Computed values

Q: What does PET-OMat-S (machine-learned potential) give for GaAl2P2Sb (P3m1)?
A: The volume is 23.6 Å³/atom.

Task: estimate the r²SCAN+rVV10 result for orthorhombic HfTi2N3I3 (Pmmn).
Answer: density 5.88 g/cm³, energy above competing phases 13 meV/atom and cohesive energy 5.39 eV/atom

Q: What does DFT-PBEsol give for Li (Im-3m) (at 0.5 GPa)?
A: The volume is 19.5 Å³/atom.
Measurements on Li (Im-3m) at ambient pressure find a volume of 21.63 Å³/atom (293 K, diffraction).

Task: estimate the LAK result for hexagonal K2LiP (P6_3/mmc).
Answer: volume 27.0 Å³/atom

Q: What does r²SCAN+rVV10 give for orthorhombic Sr2YS3 (Immm)?
A: The density is 4.06 g/cm³, the energy above competing phases is 49 meV/atom, the cohesive energy is 5.29 eV/atom and the states at Fermi level is 0.29 per eV per atom.

Q: What does the Bethe-Salpeter equation (on r²SCAN's bands) give for triclinic LiTaOF4 (P1)?
A: The binding energy of the lowest singlet exciton by the Bethe-Salpeter equation is 2.426 eV, the height of the first bright exciton above the lowest singlet is 296 meV, the separation of the lowest singlet from the first that isn't dark is 57 meV and the height of the lowest singlet exciton above the lowest triplet is 241.7 meV.

Task: estimate the a learned potential, harmonic, on a structure that the potential relaxed and DFT didn't result for YBO3 (C2/c).
Answer: lowest optical phonon at Γ (negative if imaginary) by a learned potential 123 cm⁻¹, highest phonon at Γ without the LO shift by a learned potential 1225 cm⁻¹, lowest phonon among the waves that double the cell (negative if imaginary) by a learned potential 90 cm⁻¹, most imaginary phonon (negative, or 0 if there is none) by a learned potential 0 cm⁻¹, top of the phonon spectrum by a learned potential 1239 cm⁻¹ and mean phonon frequency by a learned potential 527 cm⁻¹

Task: estimate the DFT-PBEsol result for cubic VRuSi (F-43m) (in the VCoSi lattice).
Answer: calculated band gap 0.00 eV

Task: estimate the GW (G₀W₀@PBE) result for rock-salt KI (at 3 GPa).
Answer: calculated band gap 6.39 eV
Measurements on KI (rocksalt, Fm-3m) at ambient pressure find a band gap of 6.3 eV (80 K, direct, Γ15(3/2)-Γ1 interband threshold, optical absorption).

Task: estimate the DFT (r2SCAN) result for orthorhombic Cs2Cd6As5 (Imm2).
Answer: volume 29.4 Å³/atom

Q: What does DFT (LDA) give for a two-dimensional structure of HfTaSe4 (biaxial in-plane strain ε = +1%)?
A: The density of states within about 0.2 eV of the Fermi level is 0.383 states/eV per atom.

Q: What does DFT (r2SCAN) give for tetragonal Cu4TiS4 (I-42m)?
A: The formation energy is -0.74 eV/atom.

Task: estimate the DFT-PBE result for LaCuTeSe (P21/c).
Answer: magnetic moment 0.00 μB/atom

Task: estimate the DFT (r2SCAN) result for tetragonal YScCu2In (P4_2/mnm).
Answer: formation energy -0.41 eV/atom

Q: What does EAM (force field) give for D022 TiAl3 (at 6 GPa) (remark: doubtful: it relaxed to a cell whose proportions differ from the given one's by over 8%)?
A: The lowest optical phonon at the zone centre (negative if imaginary) is 241.3 cm⁻¹.

Task: estimate the DFT (r2SCAN) result for hexagonal Mg2Mn3Ge3 (P6_3/mcm).
Answer: density 5.03 g/cm³, energy above competing phases 165 meV/atom, cohesive energy 3.19 eV/atom and states at Fermi level 0.29 per eV per atom

Task: estimate the DFT-PBEsol result for KO3Br (R3m) (remark: without LO-TO splitting).
Answer: highest zone-center phonon 770 cm-1

Task: estimate the DFT (r2SCAN) result for hexagonal Mo4B2C3 (P6_3/mmc).
Answer: density 8.09 g/cm³, energy above competing phases 83 meV/atom, cohesive energy 6.64 eV/atom and states at Fermi level 0.18 per eV per atom

Q: What does DFT-PBE give for triclinic Li10Be2O7 (P-1)?
A: The density is 2.05 g/cm³ and the cohesive energy is 4.40 eV/atom.

Q: What does DFT-PBEsol give for cubic TlWO3 (Pm-3m) (wavelength: 633, thickness: 200)?
A: The redness a* is -12, the yellowness b* is -15, the chroma C* is 20, the share of sunlight that a flat surface absorbs is 50 %, the transmittance of daylight through a film 200 nm thick is 13 % and the width of the hyperbolic range of photon energy is 0.00 eV.

Task: estimate the Pollmann-Büttner model on r²SCAN+rVV10, with the ions' screening result for trigonal PbI2 (P-3m1).
Answer: binding energy of the direct exciton with the ions' screening 0.0601 eV and radius of the direct exciton with the ions' screening 11.9 Å

Task: estimate the DFT (r2SCAN) result for rhombohedral BaPd2Cd (R-3m) (treated as non-magnetic).
Answer: volume 22.3 Å³/atom

Q: What does DFT-PBEsol give for tetragonal ordered Ga0.5Al0.5P (P-4m2)?
A: The lowest optical phonon at the zone centre (negative if imaginary) is 116.9 cm⁻¹, the mean lattice thermal conductivity at 300 K is 46.07 W/(m K), the lattice thermal conductivity across the c axis at 300 K is 49.09 W/(m K), the lattice thermal conductivity along the c axis at 300 K is 40.03 W/(m K) and the mean lattice thermal conductivity at 300 K with a single isotope of each element is 47.16 W/(m K).

Q: What does hybrid DFT (HSE06) give for rhombohedral Pb2LuSbO6 (R3)?
A: The calculated band gap is 4.13 eV.